Computed values

Task: estimate the r2SCAN result for SmGa2 (space group P6/mmm) (remark: metallic, and in good metals electrons carry most of the heat).
Answer: Pugh's ratio B/G 1.26, longitudinal acoustic velocity 4.73 km s⁻¹, shear sound velocity 2.93 km s⁻¹, mean acoustic wave velocity 3.23 km s⁻¹, Debye temperature θ_D 345 K and minimum phonon thermal conductivity 0.76 W/(m K)

Task: estimate the r2SCAN result for Sc2Ru3Ga3 (space group Pmmm).
Answer: optical absorption per unit volume of a small spherical particle in water between 400 and 700 nm 13 μm²/μm³ and optical absorption per unit volume of a small spherical particle in water between 700 and 1350 nm 5.5 μm²/μm³

Task: estimate the r²SCAN+rVV10 result for C14H10O4N2 (space group P-1).
Answer: energy above hull (E_hull) 247 meV atom⁻¹, cohesion energy 5.31 eV atom⁻¹ and crystallographic density D_x 1.62 g/cm³

Task: estimate the r²SCAN+rVV10 shifted to the HSE06 gap result for SrLaAgSe3 (space group Pnma).
Answer: RI at 589 nm (along a) 2.75, n_b(589 nm) 2.79 and refractive index along the c axis at 589 nm 2.77

Q: What does r²SCAN with HSE06 band edges give for Sn on As's site in MgAs4 (space group P41212) (site 8b at 0.07 0.68 0.8)?
A: The PL FWHM (300 K, electron capture, initial charge 0) is 0.23 eV.

Q: What does r2SCAN give for ZnCrN2 (space group Pna21)?
A: The elastic tensor component C11 is 290 GPa, the elastic tensor component C12 is 138 GPa, the elastic tensor component C13 is 126 GPa, the elastic tensor component C22 is 271 GPa, the elastic tensor component C23 is 124 GPa and the elastic tensor component C33 is 297 GPa.

Q: What does PBEsol give for Heusler MnCo2Si (+1.2% biaxial strain parallel to (001))?
A: The volume per atom is 11 Å³/atom.
When unstrained MnCo2Si (Fm-3m) is measured, the volume is 11.09 Å³/atom (diffraction).

Task: estimate the HSE06+SOC result for negative charge carriers (e⁻) in irarsite (IrAsS) (space group P213).
Answer: (PF/τ)_max (300 K) 7.2 ×10¹⁰ W/(m K² s), (PF/τ)_max (600 K) 28 ×10¹⁰ W/(m K² s) and (PF/τ)_max (900 K) 50 ×10¹⁰ W/(m K² s)

Q: What does r2SCAN give for Mg2MnRhAs2 (space group Ibam)?
A: The E_form is -0.6 eV atom⁻¹.

Q: What does HSE06 give for the (110) surface of ZnB4O7 (space group Cmcm) (ending in BO over 3 O, from the bulk band edges)?
A: The surface ionization energy is 8.3 eV.

Q: What does r2SCAN give for Ag2GeS3 (space group Cc)?
A: The highest linear electro-optical (Pockels) coefficient is 7.66 pm/V, the (n³r)_max is 159 pm/V and the max. EO figure of merit n³r/ε_r (ε_r parallel to the field) is 15.4 pm/V.

Q: What does r2SCAN give for YGaO3 (space group P63/mmc)?
A: The static k value is 19.

Q: What does r²SCAN+U+rVV10 give for SnVCl6 (space group P-31c)?
A: The total magnetic moment per atom is 0.0 Bohr magnetons per atom.

Task: estimate the r2SCAN result for Y2Zn3In (space group Fmmm).
Answer: worst-axis ρ_0λ 19.6 ×10⁻¹⁶ Ω m²

Task: estimate the r²SCAN+U result for SrCrAsO6 (space group P312).
Answer: centroid of the Sr-projected phonon DOS 120 1/cm, centroid of the Cr-projected phonon DOS 350 1/cm, centroid of the As-projected phonon DOS 286 1/cm and centroid of the O-projected phonon DOS 467 1/cm

Q: What does r²SCAN+rVV10 give for NaCeSeS (space group R3m)?
A: The effective mass of conduction electrons within the a–b plane is 4.9 m0 and the m_e* along c is 3.3 m0.

Task: estimate the r²SCAN+U result for a CuCoO3(01-12) slab (space group R-3) (terminated by 2 O over CuCo).
Answer: Cu magnetic moment (topmost sites, within atomic spheres) 0.00 Bohr magnetons

Q: What does r²SCAN+rVV10 give for C12H19NO7 (space group P21)?
A: The valence-band separation E_v1 − E_v2 is 0.00 eV.

Q: What does r²SCAN+U give for Rb2LiCrO4 (space group Fddd)?
A: The average QTAIM atomic volume of Rb is 26.9 Å3, the average QTAIM atomic volume of Li is 2.8 Å3, the average QTAIM atomic volume of Cr is 7.8 Å3 and the average QTAIM atomic volume of O is 19.1 Å3.

Q: What does r2SCAN give for Ni3N2 (space group R-3c)?
A: The lowest q = 0 optical phonon frequency ν_opt (minus sign if imaginary) is -125.9 1/cm.

Task: estimate the r2SCAN result for Al5P2As2Sb (space group R3m).
Answer: m_e* 0.33 m0

Task: estimate the HSE06 result for BaCu2SnSeS3 (space group P1).
Answer: theoretical smallest direct band-gap energy E_g,dir 1.97 eV, theoretical band gap with SOC 1.96 eV and theoretical lowest direct bandgap including spin-orbit interaction 1.96 eV
As measured, BaCu2SnSeS3 (P31) has a band gap of 1.8 eV.

Q: What does r2SCAN give for lanthanum zirconate pyrochlore?
A: The ε_∞ is 4.46, the phonon contribution to the static permittivity is 25.7, the real part of the refractive index is 2.11, the birefringence is 0.000, the sub-bandgap reflectance is 0.128 and the electronic polarizability is 20.2 Å³ per formula unit.

Q: What does PBEsol+SOC give for NiAs-type PtSb?
A: The electrical resistivity at 300 K is 20 μΩ-cm.